Calculations on MnRuBe4 (space group F-43m) with r2SCAN yield a manganese site moment of 3.14 μ_B, a ruthenium site moment of 0.25 μ_B and a beryllium site moment of -0.05 μ_B. With r2SCAN, we obtain for Ba2NF (space group R3m) a Ba 5p electron count per atom (filled states) of 5.9, an occupied Ba 5p band center relative to the valence band maximum of -12.33 eV, a N 2p electron count per atom (filled states) of 4.7, an occupied N 2p band center relative to the valence band maximum of -0.27 eV, a F 2p electron count per atom (filled states) of 5.8 and an occupied F 2p band center relative to the valence band maximum of -5.22 eV. With r2SCAN+rVV10, we obtain for C8H8N4O2S (space group Cc) an elastic constant C11 of 41.4 GPa, an elastic constant C12 of 7.5 GPa, an elastic constant C13 of 4.4 GPa, an elastic constant C22 of 39.9 GPa, an elastic constant C23 of 7.0 GPa and an elastic constant C33 of 10.7 GPa. With r2SCAN, we obtain for Ca3Al3NbSi2O14 (space group P321) a B/G of 2.23, a longitudinal sound velocity of 7.18 km s⁻¹, a speed of sound (transverse waves) of 3.80 km s⁻¹, a Debye-averaged speed of sound of 4.25 km s⁻¹, a θD of 555 K and a minimum lattice thermal conductivity of 1.6 W m-1 K-1. Calculations on SiO2 (space group Ibam) with r2SCAN yield a volumetric mass density of 2.57 g/cc. In the lab, SiO2 (amorphous, fused quartz) shows a density of 2200 kg/m³ (298 K). Calculations on Sr2Cu (space group C2/m) with r2SCAN+rVV10 yield a log-log slope of magnetic moment versus volume of -0.39 and a bulk modulus B of 15.8 GPa. With PBEsol, we obtain for Ba2AuIn7 (space group P-4m2) a volume per atom of 28.2 Å^3/atom. With r2SCAN+rVV10 shifted to the HSE06 gap, we obtain for HgB2F6 (space group C2/c) a RI (long-wavelength limit) of 1.59, a high-frequency dielectric constant of 2.52, a real part of the complex refractive index at 589 nm of 1.64, a long-wavelength refractive-index anisotropy of 0.109, a 589 nm birefringence of 0.147 and an Abbe number of 16. Calculations on Cu4AgGa (space group Cmmm) with GAM yield a volume per atom of 14.1 Å^3/atom. With r2SCAN, we obtain for MnAl2SeS3 (space group P1) (at 300 K) a lattice component of thermal conductivity (κl) of 9.1 W m-1 K-1, a phonon thermal conductivity of the isotopically pure crystal of 9.2 W m-1 K-1, a phonon thermal conductivity κph in grains of size 100 nm of 4.3 W m-1 K-1, a thermal diffusivity due to phonons of 5.7 mm²/s, a heat capacity at constant volume (Cv) of 1.59 MJ/(m³ K) and a heat-capacity-weighted anharmonic linewidth (% of frequency) of 0.95. With rVV10, we obtain for alpha-MoO3 (space group Pnma) a volume per atom of 12.9 Å^3/atom. When it is measured, the volume is 12.69 Å³/atom (diffraction). With r2SCAN, we obtain for ScMgSi (space group I4/mmm) a wavelength of the reflectance dip of 700 nm and a R_min at the reflectivity dip of 46 %.